Calculated properties

Task: estimate the r2SCAN result for Ga4Rh4Ca3 [No. 217].
Answer: unscreened Drude plasma frequency ħω_p 2.00 eV, lowest plasmon energy 11.65 eV, LSPR quality factor −ε′/ε″ (λ = 633 nm) 0.38, fraction of incident sunlight absorbed by an opaque specimen 42 %, light transmittance τv of a 10 nm layer 37 % and interband ε2 averaged over 800–2500 nm 43

Task: estimate the r2SCAN with HSE06 band edges result for a missing O atom (VO) in RbMoO3(IO3) (rubidium molybdenyl iodate) [No. 33] (on the 4a site, fractional coordinates 0.06, 0.52, 0.97) (remark: further charges may be stable).
Answer: transition level ε(2+/+) measured from the VBM 2.62 eV and transition level ε(2+/+) measured down from the CBM 1.13 eV

Q: What does r2SCAN give for a neutral missing O atom (VO) in Ca2CuO3 (dicalcium cuprate) [No. 71] (2d position, fractional coordinates 0.5, 0, 0.5, O-rich chemical potential)?
A: The formation energy E_f is 2.9 eV.

Q: What does r2SCAN+U give for Pu3Br3F5 [No. 189]?
A: The mean Pu Bader volume is 20.9 Å3, the mean Br Bader volume is 43.9 Å3 and the mean F Bader volume is 15.7 Å3.

Q: What does r2SCAN+U give for CuK2P4O12 [No. 9]?
A: The volume is 14 Å³/atom.
Experimentally, it has a volume of 13.70 Å³/atom (diffraction).

Q: What does r2SCAN and r2SCAN+rVV10 give for NaRbS [No. 129]?
A: The electronic part of the relative permittivity (εel) is 3.31, the ionic dielectric constant ε_ion is 4.05, the index of refraction (n) is 1.82, the n_max − n_min is 0.008, the normal-incidence reflectivity from ε∞ is 0.085 and the electronic polarisability is 8.49 Å³ per formula unit.

Q: What does r2SCAN give for Al2IrRh [No. 123]?
A: The plasma frequency ωp is 4.70 eV, the vF,rms is 5.89 ×10⁵ m/s, the interconnect figure of merit ρλ is 18.5 ×10⁻¹⁶ Ω m², the lowest plasma frequency ωp is 4.69 eV, the largest principal value of ωp is 4.71 eV and the product of resistivity and electron mean free path along the most favourable axis is 17.6 ×10⁻¹⁶ Ω m².

Task: estimate the r2SCAN result for Rh2TaCa [No. 123].
Answer: volume 18 Å³/atom

Task: estimate the r2SCAN result for Pt2TiLaGe2 [No. 164].
Answer: formation energy -1.1 eV atom⁻¹

Task: estimate the HSE06 result for ordered Al0.5Ga1.5Te3 [No. 1].
Answer: frequency of the lowest Γ-point optical mode (negative values denote imaginary frequencies) 38.55 cm^-1

Q: What does r2SCAN with HSE06 band edges give for a Zn antisite on the S site (ZnS) in ordered Mg0.25Zn0.75S [No. 121]?
A: The unpaired-electron count n_unp at a net charge of +2 is 0.00, the unpaired-electron count n_unp at a net charge of +1 is 1, the unpaired-electron count n_unp at a net charge of 0 is 0.00 and the unpaired-electron count n_unp at a net charge of -1 is 1.

Task: estimate the r2SCAN result for ZnS (zinc(II) sulfide) [No. 156] (+2% isotropic strain within the (10-10) plane).
Answer: mh* (harmonic average over directions) 0.461 m0, E_strained − E_unstrained 6.435 meV atom⁻¹ and average in-plane stress (tensile positive) 2.739 GPa
Measurements on unstrained ZnS (phase not stated) find a hole mass of 0.58 m_e.

Q: What does PBEsol give for Zn2SnCdO4 [No. 10] (lattice parameters set to MgSnZn2O4 values)?
A: The theoretical smallest direct gap is 1.135 eV.

Task: estimate the PBE0 result for the Na-vacancy pair (NaCa–VF) in fluorite calcium difluoride.
Answer: association energy for Na_Ca^0 + V_F^+ -> (Na_Ca-V_F)^+ (> 0 is attractive) 0.22 eV, association energy for Na_Ca^- + V_F^+ -> (Na_Ca-V_F)^0 (> 0 is attractive) 0.70 eV, association energy for Na_Ca^- + V_F^0 -> (Na_Ca-V_F)^- (> 0 is attractive) 0.04 eV and association energy for Na_Ca^- + V_F^- -> (Na_Ca-V_F)^2- (> 0 is attractive) -0.67 eV

Q: What does r2SCAN give for alluaudite-type NaCdIn2P3O12?
A: The mean Na Bader volume is 8.7 Å3, the mean Cd Bader volume is 14.6 Å3, the mean In Bader volume is 11.7 Å3, the mean P Bader volume is 2.8 Å3 and the mean O Bader volume is 15.0 Å3.

Task: estimate the r2SCAN+rVV10 result for PdPbCs2Cl6 [No. 225].
Answer: magnitude of the spin contribution to the palladium magnetic moment in the presence of SOC 1.07 μB